compound  space group  case  lab value  method  remark  result
nickel cobalt silicide NiCoSi<sub>2</sub>  #123  lattice fixed to that of RuCoSi<sub>2</sub>  -  PBEsol  -  D(E) averaged from about 0.2 eV below to about 0.2 eV above E<sub>F</sub> 0.647 states/eV per atom; avg. Fermi velocity v<sub>F</sub> 3.692 10⁵ m/s
Cs2TlSbBr6  Fm-3m  -  -  HSE06  -  net spin moment 0.00 Bohr magnetons per atom
titanium tungsten silicide TiWSi<sub>4</sub>  #38  -  -  WC  -  D(E) averaged from about 0.2 eV below to about 0.2 eV above E<sub>F</sub> 0.527 states/eV per atom
RaPoO<sub>3</sub>  #221  -  -  r2SCAN+rVV10  -  volumetric mass density 9.23 g/cc; decomposition energy ΔE<sub>d</sub> (compound minus competing phases) -47 meV atom⁻¹; cohesive energy per atom 4.52 eV atom⁻¹; DOS at the Fermi level 0.00 per eV per atom
tetragonal Pt<sub>2</sub>Si  -  shear strain of +1.12% between the [100] and [001] directions  -  WC  -  D(E) averaged from about 0.2 eV below to about 0.2 eV above E<sub>F</sub> 0.249 states/eV per atom; avg. Fermi velocity v<sub>F</sub> 10.52 10⁵ m/s
tantalum rhodium boride TaRh<sub>2</sub>B<sub>2</sub>  #144  -  -  r2SCAN  -  r.m.s. velocity on the Fermi surface 1.76 10⁵ m/s
zinc-blende SiC  -  uniaxial strain ∥ [001]: -1%  unstrained SiC (F-43m): volume = 10.35 Å³/atom (diffraction)  GFN1-xTB (tight binding)  -  atomic volume 11.2 A^3/atom
BaTa<sub>2</sub>O<sub>2</sub>Cl<sub>8</sub>  #104  without spin polarization  -  r2SCAN+rVV10  -  heat of formation -2.27 eV atom⁻¹
ordered ZnS<sub>0.5</sub>Se<sub>0.5</sub>  #156  under biaxial strain of +1.6% in the (0001) plane  -  PBE  -  calculated E<sub>gap</sub> 1.38 eV
NiC2N2H8(C2O4)  C2/m  -  -  r2SCAN+rVV10  -  volumetric mass density 2.19 g/cc; decomposition energy ΔE<sub>d</sub> (compound minus competing phases) 87 meV atom⁻¹; cohesive energy per atom 4.60 eV atom⁻¹
orthorhombic CaTiO3  Pnma  -  density = 4 g/cm³  r2SCAN+U  -  volumetric mass density 4.04 g/cc; decomposition energy ΔE<sub>d</sub> (compound minus competing phases) -31 meV atom⁻¹
CoTi<sub>3</sub> intermetallic  #123  -  -  PBEsol  -  softest optical mode frequency at q = 0 (negative if unstable) 152.8 cm^-1
Na<sub>2</sub>ZnSiO<sub>4</sub>  #7  -  volume = 12.51 Å³/atom (diffraction)  r2SCAN  -  atomic volume 12.5 A^3/atom
V2O3  Ibca  -  V2O3 (monoclinic, C2/c): ordered moment = 1.2 μB (for V, antiferromagnetic phase)  r2SCAN  -  largest site-resolved magnetic moment 1.58 Bohr magnetons; μ_0M_s 0.91 T; abs(P(E<sub>F</sub>)) 100 %; E(lowest non-FM order) − E(FM) 9 meV per magnetic atom
CaPO<sub>3</sub>F  #11  -  -  r2SCAN  -  decomposition energy ΔE<sub>d</sub> (compound minus competing phases) 47 meV atom⁻¹
ZnSiN<sub>2</sub>  #166  uniaxial strain ∥ [1-100]: -1.5%  -  PBEsol  -  atomic volume 8.5 A^3/atom
Na<sub>5</sub>Si(PO<sub>4</sub>)<sub>3</sub>  #155  -  -  PBEsol  -  ion-clamped dielectric constant 2.57; frequency of the softest optical mode at the Brillouin-zone center 45 cm^-1; highest Γ-point phonon frequency including LO–TO splitting 1166 cm^-1; Pekar factor 1/ε<sub>∞</sub> − 1/ε_0 0.294
K4BeSb2  R-3m  -  -  r2SCAN  -  highest zone-centre vibrational wavenumber excluding the longitudinal-optical (LO) shift 719 cm^-1; strongest IR peak wavenumber 719 cm^-1; ratio of strongest-line to total infrared intensity (I<sub>max</sub>/I<sub>tot</sub>) 44 %; I<sub>IR</sub> of the most intense line 453 km/mol per formula unit; summed intensity of all IR-active modes per unit volume 3.58 km/mol per Å³
strontium copper oxide SrCuO<sub>2</sub>  #131  -  SrCuO2 (Cmcm): Néel temperature = 5 K (zigzag double-chain compound)  r2SCAN linear response, Monte Carlo  -  AFM transition temperature T_N from linear-response J<sub>ij</sub> 312 K
Na<sub>2</sub>EuSiO<sub>4</sub>  #121  -  -  r2SCAN  -  largest site-resolved magnetic moment 6.84 Bohr magnetons; μ_0M_s 0.79 T; E(lowest non-FM order) − E(FM) 1 meV per magnetic atom
lithium zinc silicide Li<sub>2</sub>ZnSi  #216  -  -  PBE  -  volumetric mass density 3.23 g/cc; cohesive energy per atom 2.49 eV atom⁻¹
CuFe<sub>2</sub>Ge<sub>2</sub>N<sub>5</sub>  #5  -  -  r2SCAN  -  net spin moment 0.00 Bohr magnetons per atom
iron oxide Fe<sub>3</sub>O<sub>4</sub>  #12  -  Fe3O4 (magnetite, Fd-3m): saturation moment per atom = 0.586 μB (0 K)  r2SCAN+U  -  net spin moment 0.71 Bohr magnetons per atom
LaRh  P63/mmc  -  -  r2SCAN  -  volumetric mass density 8.07 g/cc; cohesive energy per atom 5.21 eV atom⁻¹; DOS at the Fermi level 0.243 per eV per atom
K<sub>2</sub>Sr<sub>2</sub>OI<sub>4</sub>  #72  temperature: 300  -  Boltzmann equation in r2SCAN+rVV10  -  direction-averaged lattice thermal conductivity κ<sub>L</sub> at 300 K from dispersion-corrected r2SCAN 0.67 W/(m K); κ<sub>lat</sub> along the lowest-conductivity axis (T = 300 K, BTE, r²SCAN) 0.35 W/(m K); highest-to-lowest directional ratio of lattice thermal conductivity κ<sub>l</sub> at 300 K obtained by solving the BTE with r2SCAN force constants 3.28; mean ratio of phonon line width to phonon frequency at 300 K (DFT-BTE, r2SCAN) 5.6 %; off-diagonal fraction κ<sub>OD</sub>/κ<sub>L</sub> at 300 K (BTE, r2SCAN) 22 %
actinium vanadium fluoride AcVF<sub>6</sub>  #148  -  -  r2SCAN+rVV10  the magnetic order is undecided  net spin moment 0.25 Bohr magnetons per atom
potassium chromium selenide KCrSe<sub>2</sub>  #166  -  -  r2SCAN  -  volumetric mass density 4.40 g/cc; decomposition energy ΔE<sub>d</sub> (compound minus competing phases) -57 meV atom⁻¹; cohesive energy per atom 3.48 eV atom⁻¹
YCd<sub>2</sub> intermetallic  #191  -  -  r2SCAN  -  volumetric mass density 7.14 g/cc; decomposition energy ΔE<sub>d</sub> (compound minus competing phases) -36 meV atom⁻¹; cohesive energy per atom 2.48 eV atom⁻¹; DOS at the Fermi level 0.62 per eV per atom
PtBeZn intermetallic  #194  -  -  r2SCAN  -  heat of formation -0.48 eV atom⁻¹
rhombohedral ScCuO<sub>2</sub>  -  -  optical gap = 3.88 eV (3-layer polytype, powder, UV-vis absorption spectra)  PBE0  -  calculated E<sub>gap</sub> 4.39 eV
AuCuAl<sub>2</sub> intermetallic  #156  -  -  PBEsol  -  softest optical mode frequency at q = 0 (negative if unstable) 72.72 cm^-1
thallium copper selenide TlCuSe  #62  temperature: 300  -  Boltzmann equation in PET-MAD, on a structure that the potential relaxed and DFT didn't  -  proportion of lattice thermal conductivity due to interband phonon tunnelling at 300 K (Boltzmann transport, machine-learned interatomic potential) 15 %; fraction of the scattering of heat-carrying phonons arising from four-phonon (4ph) processes at 300 K in a Boltzmann transport calculation with a machine learning interatomic potential (MLIP) 16 %; κ-weighted median phonon MFP (MLIP, BTE, 300 K) 3.0 nm